Crystal	Symmetry	System	Theory	Average volume per atom [Å³/atom]	experiment
monoclinic CrPSeS3	C2/m	-	r2SCAN+rVV10	21.3	-
CsLa3SnTe3	R3m	-	r2SCAN meta-GGA	39.8	-
rhombohedral Li6US6	R-3m	-	r2SCAN meta-GGA	21.8	-
IrAlO4	I41md	-	GGA-PBEsol	9.8	-
monoclinic Mg4ZnSe5	P2_1	-	r2SCAN+rVV10	25.3	-
SrAl2SiO3N2	P212121	-	HSE06 hybrid DFT	12.5	-
orthorhombic ZnFeSnO4	Imma	-	r2SCAN+U	11.8	-
hexagonal ScIr3B2	P6/mmm	-	r2SCAN meta-GGA	12.8	-
tetragonal NbSn2	I4/mcm	-	r2SCAN meta-GGA	22.5	NbSn2 (Fddd): volume 22.12 Å³/atom (diffraction)
monoclinic La2Y2Mg	C2/m	-	r2SCAN meta-GGA	33.4	-
trigonal NaGeP	P3m1	-	PET-OMat-S+D3(BJ) (machine-learned potential)	21.1	-
Pb5Al3F19	I4cm	-	r2SCAN meta-GGA	13.7	volume 13.38 Å³/atom (160 K, diffraction)
AgHg4F10	C2/m	-	r2SCAN meta-GGA	14.1	-
rhombohedral CsRb2LuI6	R3	-	r2SCAN meta-GGA	53.4	-
monoclinic Ba2Au2Ag2SnGe3	C2	-	r2SCAN meta-GGA	23.8	-
Cu2SnS3	Cc	at 9 GPa	r2SCAN meta-GGA	18.1	Cu2SnS3 (Cc) at ambient pressure: volume 20.06 Å³/atom (293 K, diffraction)
HfSnO4	C2/m	-	GGA-PBEsol	14.3	-
Be2Si2P3As	Pm	P1 order with 50% unlike pairs	HSE06 hybrid DFT	17.0	-
tetragonal SrAgSCl	P4/nmm	uniaxial strain ∥ [001]: +2.4%	r2SCAN+D3(BJ)-ATM	22.9	-
orthorhombic Ga4InN5	Immm	-	r2SCAN meta-GGA	10.1	-
triclinic C26H20B2F8N8Pd	P-1	-	r2SCAN+rVV10	9.7	-
hexagonal sodium peroxide (NaO)	P6_3/mmc	-	GGA-PBEsol	12.4	NaO (P-62m): volume 12.40 Å³/atom (diffraction)
Bi3SbTe3	R-3m	random alloy	r2SCAN+rVV10	34.2	-
orthorhombic Ti3Ta2Nb3	Immm	-	r2SCAN meta-GGA	17.8	-